First-principles data

At the PBEsol+DMFT level, B1 NbC ((110) plane strained biaxially by -1%) shows an electronic heat capacity coefficient of 1.788 mJ/(mol K²). Experimentally, NbC (Fm-3m) has a Sommerfeld coefficient of 3 mJ/(mol K²) (from the normal state's heat capacity, on a pressed powder).

At the PBEsol+DMFT level, AlB2-type NbB<sub>2</sub> (P6/mmm) (applied [11-20]–[0001] shear of +3.6%) shows an electronic heat capacity coefficient of 2.562 mJ/(mol K²). Measurements on unstrained NbB2 (P6/mmm) find a Sommerfeld coefficient of 2.361 mJ/(mol K²).

At the PBEsol+DMFT level, Ni<sub>2</sub>AgSn<sub>4</sub> intermetallic (R-3m) shows an electronic heat capacity coefficient of 6.839 mJ/(mol K²).

According to PBEsol+DMFT, the (110) surface of TaFe intermetallic (Pm-3m) (4.3 Å thick film) has an electronic heat capacity coefficient of 5.078 mJ/(mol K²).

According to PBEsol+DMFT, the nickel fluoride NiF<sub>5</sub> (C2/c) has an electronic heat capacity coefficient of 126.00 mJ/(mol K²).

At the PBEsol+DMFT level, the iron titanium silicide Fe<sub>4</sub>TiSi<sub>3</sub> (P4/mmm) shows an electronic heat capacity coefficient of 3.568 mJ/(mol K²).

At the PBEsol+DMFT level, Ta2Ti2CN3 (Pm) shows an electronic heat capacity coefficient of 17.184 mJ/(mol K²).

According to PBEsol+DMFT, Sc5Co4Ge (P4/mmm) has an electronic heat capacity coefficient of 26.92 mJ/(mol K²).